Calculated properties

KMgP (P4/nmm, #129), p-type transport by r2SCAN + SOC -> Seebeck coefficient at 300 K (doping 1e+18 per cm³) 644 μV/K, Seebeck coefficient at 300 K (doping 1e+19 per cm³) 446 μV/K, Seebeck coefficient at 300 K (doping 1e+20 per cm³) 256 μV/K, Seebeck coefficient at 300 K (doping 1e+21 per cm³) 94 μV/K
KTlBr₂ (P4/mmm, #123) by r2SCAN+rVV10 -> volume 35.5 Å³/atom
SrHfVO₅ (C2/c, #15) by r2SCAN+U -> magnetic moment 0.12 μB/atom
LuIn₃ (Pm3̄m, #221) by DFT-r2SCAN -> interband ε2 (0.5 eV) 77, interband ε2 (0.75 eV) 32, interband ε2 (1 eV) 41, interband ε2 (1.25 eV) 42, interband ε2 (1.5 eV) 37, interband ε2 (2 eV) 30
C₂₈H₁₈N₂O₂ (P2₁/c, #14), at 4.5 GPa by MN15 -> theoretical smallest direct gap 2.142 eV [observed: C28H18N2O2 (P21/c): optical gap = 1.7 eV (film, UV-vis absorption edge)]
Sr₃SnS₄ (Pmmm, #47) by r2SCAN+rVV10 -> hole mass (along b) 0.16 m_e, hole mass (along c) 0.83 m_e, hole mass (along a) 1.4 m_e
NaLi2MnBr6 (P1) by r2SCAN+U+rVV10 -> magnetic moment 0.40 μB/atom
Zr₃(AsO₄)₄(O₂)₂ (P1̄, #2), (010) slab, O-terminated, with O and O beneath by DFT-r2SCAN -> filled surface states above valence top 0.77 eV, tensile surface stress averaged over directions 0.5 N/m
PtSnSe4 (C2/m) by r2SCAN + SOC (remark: The undoped crystal's own electrons and holes change the coefficient by 10 μV/K or more up to 10¹⁹ per cm³ at 900 K, and the second set's often at heavier doping and lower temperature too. Those values hang on the gap, and on giving electrons and holes the same relaxation time. r2SCAN usually makes a gap too narrow. HSE06 gives these bands a gap of 0.99 eV) -> undoped carriers of each sign (600 K) 7.6e+16 per cm³, undoped carriers of each sign (900 K) 1.8e+18 per cm³
LiCa₂AuN₂ (P4₂/mnm, #136) by DFT-r2SCAN -> electron effective mass 0.91 m_e
ZnAlAsS (R3m, #160), C incorporated on the As sublattice (C_As) by DD-RSH-CAM -> transition level above valence band (0/-1) 0.08 eV, transition level below conduction band (0/-1) 2.57 eV
GaNb₃N₆ (P2₁/m, #11) by DFT-r2SCAN -> density 6.67 g/cm³, energy above competing phases 73 meV/atom, cohesive energy 6.00 eV/atom
Bi₂Te₂S (R3m, #160) by r2SCAN+rVV10 -> volume 31.7 Å³/atom [observed: Bi2Te2S (R-3m): volume = 32.29 Å³/atom (diffraction)]
Nb2Co6B (Fm-3m) by DFT-r2SCAN -> nearest neighbours (Co–B) 1.92 Å, nearest neighbours (Nb–Co) 2.61 Å
Mg5Te4S (P3m1) by r2SCAN+rVV10 -> spontaneous polarisation 45.1 μC/cm², switching barrier upper bound 110 meV/atom, polar well depth upper bound 69.6 meV/atom, ideal switching field upper bound 47.5 MV/cm, non-polar reference's energy above the crystal 69.6 meV/atom
PdAl2 (Fm-3m) by vdW-DF3-opt1 -> density of states within about 0.2 eV of the Fermi level 0.384 states/eV per atom, mean Fermi velocity 10.64 10⁵ m/s, shear modulus (Hill average) 35.16 GPa, Young's modulus (Hill average) 95.83 GPa, elastic constant C11 156.1 GPa, elastic constant C12 96.39 GPa
CoIr₂Zn (R3m, #160) by DFT-r2SCAN -> permittivity at 633 nm (ε1) -9.2, permittivity at 633 nm (ε2) 29
Ni₂AuF₆ (P2₁/c, #14) by r2SCAN+U -> magnetic moment 0.00 μB/atom
Rh₂Al (Cmcm, #63) by DFT-r2SCAN -> elastic constant (C11) 334 GPa, elastic constant (C12) 179 GPa, elastic constant (C13) 158 GPa, elastic constant (C22) 350 GPa, elastic constant (C23) 138 GPa, elastic constant (C33) 398 GPa
KCaI3 (R3c), temperature: 300 by Boltzmann equation in PET-MAD, on a structure that the potential relaxed and DFT didn't -> mean width of the phonons, as a share of their frequency, at 300 K by the Boltzmann equation in a learned potential 8.90 %
fluorite cadmium difluoride by DFT-HSE06 -> theoretical least direct gap 5.75 eV [observed: smallest direct gap = 8.7 eV]
Ca₁₅Sn₁₆RuO₄₈ (R3, #146) by B3LYP -> theoretical band gap with spin-orbit coupling 2.52 eV, density 5.15 g/cm³, energy above competing phases 17 meV/atom
CuGaTeS (Cc, #9), F incorporated on the S sublattice (F_S) by r2SCAN with HSE06 band edges -> transition level above valence band (+1/-1) 0.84 eV, transition level below conduction band (+1/-1) 0.79 eV
BaMgZnGa₂ (I4̄m2, #119) by MS1 -> density of states within about 0.4 eV of the Fermi level 0.468 states/eV per atom